With PBEsol+DMFT, we obtain for ScCr4C4 (I4/m) (on the lattice of YCr4C4) a coefficient of the T-linear term in the electronic heat capacity of 25.398 mJ/(mol K²). Experiment gives CaZn (CrB type, Cmcm) a density of 3.23 g/cm³ (X-ray density, X-ray diffraction). With r²SCAN, we obtain for CaZn (Pnma) an E_above_hull of 0.0 meV per atom, an atomisation energy per atom of 2.03 eV per atom, a density of states at the Fermi level of 0.67 per eV per atom, a bare Sommerfeld coefficient of 3.16 mJ/(mol K²) and a density ρ of 3.33 g cm⁻³. Measurements on CrB2 (P6/mmm) find a band gap of 0 eV (a metal, no gap) and a Sommerfeld coefficient of 13.59 mJ/(mol K²). Calculations on CrB2 (P63/mmc) (double counting: fixed, bands: r2scan, kelvin: 600) with r²SCAN+DMFT at 600 K with a fixed double counting, paramagnetic yield a charge gap of the paramagnetic DMFT solution of 0.0 eV, a m*/m_DFT from DMFT of 1.24, an electronic specific heat coefficient γ per formula unit from dynamical mean-field theory of 3.0 mJ/(mol K²), a largest long-lived local moment along one axis in paramagnetic DMFT of 0.17 Bohr magnetons and a largest DMFT instantaneous on-site magnetic moment (z component) of 1.85 Bohr magnetons. With r²SCAN, we obtain for KSbO3 (Fd-3m) a phonon contribution to the entropy (T = 50 K) of 8.5 J/(mol K), a phonon contribution to the entropy (T = 100 K) of 27.0 J/(mol K), a phonon contribution to the entropy (T = 200 K) of 68.5 J/(mol K), a phonon contribution to the entropy (T = 298 K) of 103.0 J/(mol K), a phonon contribution to the entropy (T = 600 K) of 178.5 J/(mol K) and a phonon contribution to the entropy (T = 1000 K) of 239.5 J/(mol K). Calculations on CrCoRh6 (P4/mmm) with r²SCAN yield an E_above_hull of 19 meV per atom, an atomisation energy per atom of 5.17 eV per atom, a density of states at the Fermi level of 0.89 per eV per atom, a bare Sommerfeld coefficient of 16.72 mJ/(mol K²) and a density ρ of 11.31 g cm⁻³. With PBEsol+DMFT, we obtain for AgNiPd3Sn (R3m) a coefficient of the T-linear term in the electronic heat capacity of 22.626 mJ/(mol K²). Calculations on VPdAu2 (P2_1/m) with r²SCAN yield an atomisation energy per atom of 4.06 eV per atom, a density of states at the Fermi level of 0.50 per eV per atom, a bare Sommerfeld coefficient of 4.68 mJ/(mol K²), a density ρ of 14.18 g cm⁻³ and a heat of formation with spin-orbit effects included of -0.165 eV per atom. With r²SCAN, we obtain for La2AgAu3Si4 (P-4m2) an E_above_hull of 38 meV per atom, an atomisation energy per atom of 4.58 eV per atom, a density of states at the Fermi level of 0.28 per eV per atom, a bare Sommerfeld coefficient of 6.7 mJ/(mol K²), a density ρ of 9.14 g cm⁻³ and a heat of formation with spin-orbit effects included of -0.640 eV per atom. With PBEsol+DMFT, we obtain for Ir2Cu2Ni (C2/m) a coefficient of the T-linear term in the electronic heat capacity of 14.440 mJ/(mol K²). Calculations on Sc2HfAl (P4/mmm) with r²SCAN yield an E_above_hull of 86 meV per atom, an atomisation energy per atom of 4.70 eV per atom, a density of states at the Fermi level of 0.91 per eV per atom, a bare Sommerfeld coefficient of 8.60 mJ/(mol K²), a density ρ of 5.80 g cm⁻³ and a heat of formation with spin-orbit effects included of -0.197 eV per atom. With r²SCAN+U, we obtain for NiMnO2(OH) (Cmc2_1) a phonon contribution to the entropy (T = 50 K) of 3.0 J/(mol K), a phonon contribution to the entropy (T = 100 K) of 16.2 J/(mol K), a phonon contribution to the entropy (T = 200 K) of 52.8 J/(mol K), a phonon contribution to the entropy (T = 298 K) of 87.0 J/(mol K), a phonon contribution to the entropy (T = 600 K) of 166.2 J/(mol K) and a phonon contribution to the entropy (T = 1000 K) of 233.4 J/(mol K). With r²SCAN, we obtain for SrZrTiIr2 (I-4m2) an E_above_hull of 87 meV per atom, an atomisation energy per atom of 6.00 eV per atom, a density of states at the Fermi level of 0.81 per eV per atom, a bare Sommerfeld coefficient of 9.50 mJ/(mol K²), a density ρ of 9.36 g cm⁻³ and a heat of formation with spin-orbit effects included of -0.710 eV per atom. Calculations on Sr29La2O32 (Cmmm) with r²SCAN, harmonic, at constant volume yield a r2SCAN harmonic phonon heat capacity at 298 K of 1405 J/(mol K). Calculations on Zr2Mo2C3 (R-3m) (double counting: fixed, bands: r2scan, kelvin: 600) with r²SCAN+DMFT at 600 K with a fixed double counting yield a magnetic-ion share of the DMFT DOS at the gap edge where that share is smaller (0 if gapless or if a wide band sets the gap) of 0.00 % and an electronic heat capacity coefficient by DMFT of 8.4 mJ/(mol K²). Measurements on CePO4 (monoclinic, P21/c) find a standard entropy of 115 J/(mol K). Calculations on CePO4 (P6222) with r²SCAN+U yield a phonon contribution to the entropy (T = 50 K) of 9.0 J/(mol K), a phonon contribution to the entropy (T = 100 K) of 32.4 J/(mol K), a phonon contribution to the entropy (T = 200 K) of 77.4 J/(mol K), a phonon contribution to the entropy (T = 298 K) of 114.0 J/(mol K), a phonon contribution to the entropy (T = 600 K) of 196.2 J/(mol K) and a phonon contribution to the entropy (T = 1000 K) of 266.4 J/(mol K). In experiments on CaIrSi3 (I4mm), the superconducting temperature is 3.6 K (from the specific heat's onset, on a multiphase polycrystal), the electron–phonon coupling constant is 0.56 (noncentrosymmetric tetragonal, CeIrSi3 structure type, single crystal, by McMillan's formula, specific heat with McMillan inversion) and the Sommerfeld coefficient is 6.6 mJ/(mol K²) (from 0.35 to 5 K, by heat capacity, on single crystals). Calculations on CaIrSi3 (I4mm) (spin-orbit: if heavy) with Eliashberg theory (on r²SCAN's linear response, with PBEsol's spin-orbit correction) yield an isotropic Eliashberg T_c of 3.6 K, a r2SCAN superconducting critical temperature from the anisotropic Eliashberg equations with any spin–orbit coupling (SOC) correction applied of 4.0 K, an EPC constant λ of 0.62, a r2SCAN logarithmically averaged phonon energy ħω_log, with the spin-orbit coupling correction if any of 20.0 meV, a Sommerfeld coefficient γ (r2SCAN, SOC-corrected where applicable) of 7.14 mJ/(mol K²) and a London magnetic penetration depth of the defect-free crystal (r2SCAN plus any SOC correction) of 58 nm. With r²SCAN+U, we obtain for ZnMnTeO6 (P-31c) an isochoric molar heat capacity at 50 K of 19.8 J/(mol K), an isochoric molar heat capacity at 100 K of 56.7 J/(mol K), an isochoric molar heat capacity at 200 K of 119.7 J/(mol K), an isochoric molar heat capacity at 298 K of 160.2 J/(mol K), an isochoric molar heat capacity at 600 K of 204.3 J/(mol K) and an isochoric molar heat capacity at 1000 K of 216.9 J/(mol K). Calculations on MgCu6Si2 (P4/mmm) with r²SCAN yield an E_above_hull of 107 meV per atom, an atomisation energy per atom of 3.85 eV per atom, a density of states at the Fermi level of 0.29 per eV per atom, a bare Sommerfeld coefficient of 6.03 mJ/(mol K²) and a density ρ of 6.34 g cm⁻³. Calculations on amorphous Ge30Se36Te34 with r²SCAN+rVV10 (remark: a learned potential made the glass) yield a S_vib at room temperature of 5.23 k_B per atom and a zero-point vibrational energy (ZPVE) of 24.5 meV per atom. In the lab, PdTe (P63/mmc) shows a Sommerfeld coefficient of 6.3 mJ/(mol K²) (below 10 K, from the heat capacity, on a polycrystal). Calculations on kotulskite (PdTe) (P63/mmc) with PBEsol+DMFT yield a coefficient of the T-linear term in the electronic heat capacity of 2.736 mJ/(mol K²). Calculations on MnGaRhO6 (P42nm) with r²SCAN+U yield an E_above_hull of 53 meV per atom, a density of states at the Fermi level of 0.02 per eV per atom, a bare Sommerfeld coefficient of 0.54 mJ/(mol K²) and a density ρ of 6.03 g cm⁻³. Calculations on Sr2CoPtO6 (P2_1/c) with r²SCAN+U yield an E_above_hull of 26 meV per atom, a density of states at the Fermi level of 0.38 per eV per atom, a bare Sommerfeld coefficient of 9.1 mJ/(mol K²), a density ρ of 7.19 g cm⁻³ and a heat of formation with spin-orbit effects included of -1.870 eV per atom. Calculations on Ag2GaSbTe4 (Fmm2) with r²SCAN+rVV10 yield an E_above_hull of 99 meV per atom, an atomisation energy per atom of 2.88 eV per atom, a density of states at the Fermi level of 0.03 per eV per atom, a bare Sommerfeld coefficient of 0.56 mJ/(mol K²), a density ρ of 6.03 g cm⁻³ and a heat of formation with spin-orbit effects included of -0.100 eV per atom. Calculations on Ba3Pd2Pt7 (R-3m) with r²SCAN yield an E_above_hull of 0.0 meV per atom, an atomisation energy per atom of 5.22 eV per atom, a density of states at the Fermi level of 0.51 per eV per atom, a bare Sommerfeld coefficient of 14.5 mJ/(mol K²), a density ρ of 13.61 g cm⁻³ and a heat of formation with spin-orbit effects included of -0.680 eV per atom.